First-principles data

Q: What does PET-MAD-S 1.6+D3(BJ) (machine-learned potential) give for CH3BrClF [#62]?
A: The ΔH_f is -0.4 eV per atom.

Task: estimate the r2SCAN meta-GGA result for SrAu4In6 [#121].
Answer: Au 5d electron count per atom (filled states) 9.6, barycentre of the filled part of the Au 5d band referenced to the Fermi energy -5.12 eV, In 5s electron count per atom (filled states) 1.4, barycentre of the filled part of the In 5s band referenced to the Fermi energy -5.43 eV, In 5p electron count per atom (filled states) 2.1 and barycentre of the filled part of the In 5p band referenced to the Fermi energy -3.18 eV

Task: estimate the r2SCAN + spin-orbit coupling result for Tl2PbBe2F8 [R-3m].
Answer: spin-splitting energy ΔE (VB) 0.00 meV, VB spin-splitting coefficient α 0.00 eV Å, spin splitting of the conduction band 0.00 meV and spin-splitting coefficient α_CB 0.00 eV Å

Q: What does r2SCAN + spin-orbit coupling give for RbIrO4 [C2/c]?
A: The r²SCAN bandgap including SOC is 0.80 eV.

Q: What does r2SCAN meta-GGA give for YZr2RhPt2Zn3 [#38]?
A: The interband ε_2 at 3 eV is 15 and the interband ε_2 at 5 eV is 8.4.

Task: estimate the r2SCAN+rVV10 result for TlUSeS2 [Pmmn].
Answer: DOS effective mass m_d* of the conduction band 2.4 m₀, N_C (300 K) 9.1e+19 per cm³, energy difference from the first conduction band to the next with the same spin 0.00 eV, energy distance to the bottom of the conduction band of opposite spin 0.87 eV, hole mass 0.85 m₀ and effective hole mass for density of states calculations 2.7 m₀

Task: estimate the DFT-LDA result for Sc2AlF9 [#164] (-1.6% biaxial strain in the (0001) plane).
Answer: average volume per atom 14 Å3/atom

Task: estimate the r2SCAN meta-GGA result for VPd3 on 3C-SiC(110).
Answer: interfacial energy 1.45 J/m^2

Task: estimate the r2SCAN meta-GGA result for NiAl3SiN5 [#160].
Answer: maximum local magnetic moment 0.50 Bohr magnetons, volume magnetization μ_0M 0.00 T, unsigned degree of spin polarisation at E_F 0.00 % and ferromagnetic stabilization energy relative to the lowest competing magnetic order -21 meV per magnetic atom

Q: What does r2SCAN+rVV10 give for KLiRuBr6 [#149]?
A: The energy separation to the next valence band of the same spin is 0.43 eV.

Q: What does r2SCAN+rVV10 give for chalcopyrite cadmium germanium diarsenide?
A: The shear modulus μ is 31 GPa and the Young modulus is 80 GPa.
In the lab, it shows a shear modulus of 29.5 GPa and a Young's modulus of 74 GPa.

Q: What does HSE06 hybrid DFT give for CuIBr3 [#2]?
A: The computed band gap is 1.1 eV.

Q: What does SevenNet-0 (machine-learned potential) give for LaYPd2O5 [Pm]?
A: The average volume per atom is 14 Å3/atom.

Task: estimate the r2SCAN with HSE06 band edges result for a Ga-on-Sc antisite in Sc3Ga5O12 [#230] (in the growth that favours it most).
Answer: ΔE_f(q = -2) with the Fermi energy at the VBM 10.38 eV

Task: estimate the HSE06 hybrid DFT result for disilicon dinitride oxide [#44].
Answer: computed minimum direct band gap 6.41 eV

Q: What does r2SCAN + spin-orbit coupling give for stannum indium sulfide [#160] (remark: The undoped crystal's own electrons and holes change the coefficient by 10 μV/K or more up to 10¹⁸ per cm³ at 600 K and up to 10¹⁹ at 900 K, and the second set's often at heavier doping and lower temperature too. Those values, of which some even have their sign reversed, hang on the gap, and on giving electrons and holes the same relaxation time. r2SCAN usually makes a gap too narrow. HSE06 gives these bands a gap of 1.26 eV)?
A: The intrinsic a-axis conductivity normalised by the relaxation time τ at 600 K is 0.0096 ×10¹⁸ per Ω m s, the intrinsic a-axis conductivity normalised by the relaxation time τ at 900 K is 0.18 ×10¹⁸ per Ω m s, the relaxation-time-normalized electrical conductivity of the undoped crystal parallel to the c axis at 600 K is 0.0076 ×10¹⁸ per Ω m s and the relaxation-time-normalized electrical conductivity of the undoped crystal parallel to the c axis at 900 K is 0.14 ×10¹⁸ per Ω m s.